r²SCAN + SOC run on CdMgO₂ (space group Cm), hole transport finished: Seebeck coefficient at 900 K and a carrier concentration of 1e+18 cm⁻³ = 785 μV K⁻¹, Seebeck coefficient at 900 K and a carrier concentration of 1e+19 cm⁻³ = 591 μV K⁻¹, Seebeck coefficient at 900 K and a carrier concentration of 1e+20 cm⁻³ = 393 μV K⁻¹, Seebeck coefficient at 900 K and a carrier concentration of 1e+21 cm⁻³ = 198 μV K⁻¹
r²SCAN with HSE06 band edges run on SrSi₇N₁₀ (space group Pc), Nᵢ center, in the growth that favours it most finished: E_form at the VBM (q = +2) = 1.33 eV, E_form at the VBM (q = +1) = 2.52 eV, E_form at the VBM (q = 0) = 4.12 eV, E_form at the VBM (q = -1) = 6.97 eV, E_form at the VBM (q = -2) = 10.83 eV
Stillinger-Weber (force field) run on Zn₃CdSe₃Te (space group Cm), -1.5% uniaxial strain along [001] finished: volume = 25.2 Å3/atom
r²SCAN+rVV10 run on Bi₄Au₃Sm₃ (space group I-43d), at 300 K finished: phonon thermal conductivity (κ_ph) = 1.3 W m-1 K-1, κ_lat without phonon-isotope scattering = 1.4 W m-1 K-1, lattice thermal conductivity of a polycrystal with 100 nm grains = 0.90 W m-1 K-1, phonon thermal diffusivity = 0.86 mm²/s, isochoric heat capacity Cv = 1.56 MJ/(m³ K), anharmonic phonon linewidth as a percentage of phonon frequency (weighted by heat capacity) = 1.6
r²SCAN run on Li6NI2Br (space group I4/m) finished: electron eff. mass (ab plane) = 0.36 m_0, electron m* (∥ c) = 0.32 m_0
r²SCAN run on In₅PtY₃ (space group P31m), Zn(In) center (9-fold site), 1 in 15 finished: near-Fermi-level density of states (DOS, window half-width ≈ 0.4 eV) = 0.301 states/eV per atom
rev-vdW-DF2 run on nitrogen monosulfide (space group P2₁/c), at 3 GPa (remark: doubtful: a label or description may not fit the structure that was computed) finished: wavenumber of the lowest-lying optical phonon at the Brillouin zone centre (negative if imaginary) = 113.0 cm^-1
r²SCAN run on titanium(IV) oxide (space group P2/m) finished: modulus of rigidity (G) = 41 GPa, Young's modulus E = 108 GPa; vs experiment: TiO2 (phase not stated): shear modulus = 110 GPa (typical, dense ceramic), Young's modulus = 288 GPa (polycrystal, 298 K)
r²SCAN+rVV10 run on CoNb2S6 (space group P-1), at 300 K finished: phonon thermal conductivity in the a direction inside one 100 nm grain = 1.8 W m-1 K-1, phonon thermal conductivity in the b direction inside one 100 nm grain = 13 W m-1 K-1, lattice contribution to the thermal conductivity along c within one grain of size 100 nm = 5.7 W m-1 K-1
GFN1-xTB (tight binding) run on CV2 (space group P-3m1), +1% biaxial strain in the (11-20) plane finished: energy relative to the unstrained structure = 3.830 meV/atom, ⟨σ_∥⟩ (tension positive) = 2.353 GPa
vdW-DF-C09 run on alpha-SnSe (space group Pnma), +1.5% uniaxial strain along [001] finished: electron band mass = 0.22 m_0
HSE run on BaLaAlO4 (space group P21/m) finished: computed smallest direct band-gap energy E_g,dir = 5.52 eV, computed fundamental gap including spin–orbit effects = 5.46 eV
r²SCAN shifted to the HSE06 gap run on GaZnF₆ (space group R-3) finished: refractive index at 589 nm (E ⊥ c) = 1.50, index of refraction for c-polarized light (589 nm) = 1.54
r²SCAN run on ScAu2Ga (space group P63/mmc) finished: interband ε_2 at 0.5 eV = 19, interband ε_2 at 0.75 eV = 38, interband ε_2 at 1 eV = 42, interband ε_2 at 1.25 eV = 26, interband ε_2 at 1.5 eV = 16, interband ε_2 at 2 eV = 13
vdW-DF2 run on W₄SeTe₇ (space group P3m1) finished: ΔE_f = 0.10 eV/atom
r²SCAN run on InTaRu₂ (space group P4/mmm) finished: modulus of rigidity (G) = 103 GPa, Young's modulus E = 267 GPa, Poisson's ratio = 0.30, mass per unit volume = 12.8 g/cm^3, B = 220 GPa, Ranganathan–Ostoja-Starzewski anisotropy index = 0.10
r²SCAN+U run on Ni2SbO3 (space group P-1) finished: computed smallest direct band-gap energy E_g,dir = 1.09 eV, computed fundamental gap including spin–orbit effects = 1.05 eV
r²SCAN+rVV10 run on HgGdRbTe₃ (space group Cmcm) finished: energy above hull (E_hull) = 0.0 meV/atom, cohesive energy = 3.38 eV/atom, mass per unit volume = 6.50 g/cm^3, ΔE_f with SOC = -1.158 eV/atom
r²SCAN run on GaY (space group Cmcm) finished: interband ε_2 at 3 eV = 9.8, interband ε_2 at 5 eV = 11
PBEsol ΔSCF, scaled to measurement run on Y₃Rb₂BO₄N₂ (space group R-3m) finished: estimated energy of the first Ce³⁺ 4f–5d absorption band = 2.32 eV
HSE06+D3(BJ) run on Ga₂Sb₂S₃Te₃ (space group R-3m) finished: computed bandgap = 0.00 eV
r²SCAN run on Sc₂SiGeO₇ (space group Cm) finished: ε_s = 10.7
r²SCAN run on Sn₃ZnLa₅ (space group P6₃/mcm) finished: magnon bandwidth = 541 meV
PET-OMat-S (machine-learned potential) run on CaBaLi₂Sb₂ (space group P-3m1) finished: wavenumber of the lowest-lying optical phonon at the Brillouin zone centre (negative if imaginary) = 67.83 cm^-1, κ_l,avg (300 K) = 2.053 W m-1 K-1, phonon thermal conductivity κ_ph in the plane normal to c at 300 K = 2.301 W m-1 K-1, c-axis lattice thermal conductivity at 300 K = 1.558 W m-1 K-1, average κ_L at 300 K (isotopically pure) = 2.075 W m-1 K-1